DFT results

r2SCAN run on PdCuAsO (P4/nmm, #129) finished: mean atomic volume = 17 A^3/atom
r2SCAN+U run on Sr₃LaAgMn₂O₉ (P321, #150) finished: mean atomic volume = 13 A^3/atom
PET-OMat-S+D3(BJ) (machine-learned potential) run on SnCl3Br (Pmn21), at 4.5 GPa finished: mean atomic volume = 25 A^3/atom
r2SCAN run on Gd₂Ge₂O₇ (gadolinium pyrogermanate) (Fd3̄m, #227) finished: mean atomic volume = 11 A^3/atom; vs experimental value: Gd2Ge2O7 (P1): volume 13.02 Å³/atom (diffraction)
N12 run on In₄GaAs₃Sb₂ (R3m, #160), under 1.5 GPa finished: mean atomic volume = 29 A^3/atom
r2SCAN+rVV10 run on NiPtO4 (P-3m1), -3% uniaxial strain along [0001] finished: mean atomic volume = 10 A^3/atom
PET-OMAD-S (machine-learned potential) run on PdAgAuSe (Amm2, #38), (1,1) superlattice finished: mean atomic volume = 18 A^3/atom
r2SCAN+rVV10 run on SrMgAsBr (R3̄m, #166) finished: mean atomic volume = 29 A^3/atom